According to MACE-MPA-0 (machine-learned potential), LiHfPtTl (F-43m) has a lowest optical phonon at the zone centre (negative if imaginary) of 125.0 cm⁻¹.
According to rVV10, monoclinic AlVCl4I2 (C2/m) has a lowest optical phonon at the zone centre (negative if imaginary) of 41.85 cm⁻¹.
At the PET-OMat-S (machine-learned potential) level, trigonal discandium carbide (P-3m1) (-0.5% biaxial strain in the (0001) plane) shows a lowest optical phonon at the zone centre (negative if imaginary) of 198.8 cm⁻¹.
At the GGA-PBEsol level, trigonal NaKPdC2 (P3m1) shows a lowest optical phonon at the zone centre (negative if imaginary) of 62.71 cm⁻¹.
According to r2SCAN meta-GGA, tetragonal InAlS2 (I4/mcm) has a lowest optical phonon at the zone centre (negative if imaginary) of 50.63 cm⁻¹.
At the PET-OMat-S (machine-learned potential) level, orthorhombic MoWGe4 (Cmmm) (at 3 GPa) shows a lowest optical phonon at the zone centre (negative if imaginary) of 123.4 cm⁻¹.
According to GGA-PBEsol, cubic FeVF6 (Fm-3m) (remark: not the ground state; doubtful: the cells may be in different spin or electronic states, so their differences needn't come from the stated change) has a lowest optical phonon at the zone centre (negative if imaginary) of -693.0 cm⁻¹.
At the HSE12s level, Ag2Zn (I4/mmm) shows a lowest optical phonon at the zone centre (negative if imaginary) of 90.86 cm⁻¹.
At the HSE06 hybrid DFT level, orthorhombic Ga3Al2AsSb4 (Imm2) (-1.5% uniaxial strain along [010]) shows a lowest optical phonon at the zone centre (negative if imaginary) of 48.90 cm⁻¹.
At the GGA-PBEsol level, tetragonal CuCd2InS4 (I-42m) shows a lowest optical phonon at the zone centre (negative if imaginary) of 61.19 cm⁻¹.
At the r2SCAN meta-GGA level, Ag10InSn (C2/m) (-3% biaxial strain in the (001) plane) shows a lowest optical phonon at the zone centre (negative if imaginary) of 57.50 cm⁻¹.
According to HSE06 hybrid DFT, orthorhombic La2AlTe (Cmcm) (on the lattice of La2InTe) has a lowest optical phonon at the zone centre (negative if imaginary) of 43.30 cm⁻¹.
At the r2SCAN meta-GGA level, orthorhombic Rh4GaAlSn2 (Pmmm) shows a lowest optical phonon at the zone centre (negative if imaginary) of 72.23 cm⁻¹.
At the rev-vdW-DF2 level, tetragonal CeSnO4 (P4/mmm) (-4.5% biaxial strain in the (001) plane, other dimensions held) shows a lowest optical phonon at the zone centre (negative if imaginary) of -265.5 cm⁻¹.
At the DFT-LDA level, 3R-silver indium oxide shows a lowest optical phonon at the zone centre (negative if imaginary) of 79.71 cm⁻¹.
At the GGA-PBEsol level, orthorhombic Ba2Au2Sn (Immm) (-3% biaxial strain in the (100) plane) shows a lowest optical phonon at the zone centre (negative if imaginary) of 54.57 cm⁻¹.
According to PET-OMat-S (machine-learned potential), CuNiGe3O8 (Cm) (-2.25% biaxial strain in the (100) plane) has a lowest optical phonon at the zone centre (negative if imaginary) of 138.6 cm⁻¹.
According to SevenNet-0 (machine-learned potential), tetragonal HfTiTaPd (P4mm) (remark: doubtful: it relaxed to a cell whose proportions differ from the given one's by over 8%) has a lowest optical phonon at the zone centre (negative if imaginary) of 79.13 cm⁻¹.
At the GGA-PBEsol level, HgAl2Se2Te2 (C2) shows a lowest optical phonon at the zone centre (negative if imaginary) of 38.99 cm⁻¹.
At the GGA-PBEsol level, tetragonal MgInAlTe4 (I-4) shows a lowest optical phonon at the zone centre (negative if imaginary) of 51.54 cm⁻¹, a mean electronic relative permittivity of 8.599 and a long-wavelength refractive index (mean over directions) of 2.932.
According to rVV10, 1T-VTe2 (P-3m1) has a lowest optical phonon at the zone centre (negative if imaginary) of 97.88 cm⁻¹.
At the r2SCAN+D4 level, orthorhombic lithium oxide (Pnma) (-1% uniaxial strain along [010]) shows a lowest optical phonon at the zone centre (negative if imaginary) of 163.2 cm⁻¹, a mean electronic relative permittivity of 2.864 and a long-wavelength refractive index (mean over directions) of 1.692. As measured, unstrained Li2O (Fm-3m) has an electronic permittivity of 2.68 (infrared reflectivity). As measured, unstrained Li2O (antifluorite (C1), Fm-3m) has a refractive index of 1.644 (at 589 nm).
At the GGA-PBEsol level, LT-zirconium molybdate (-1% uniaxial strain along [001]) shows a lowest optical phonon at the zone centre (negative if imaginary) of 26.62 cm⁻¹, a mean electronic relative permittivity of 3.760 and a long-wavelength refractive index (mean over directions) of 1.939.
At the SOGGA level, BaMgSe2 (Cmcm) shows a lowest optical phonon at the zone centre (negative if imaginary) of -40.65 cm⁻¹.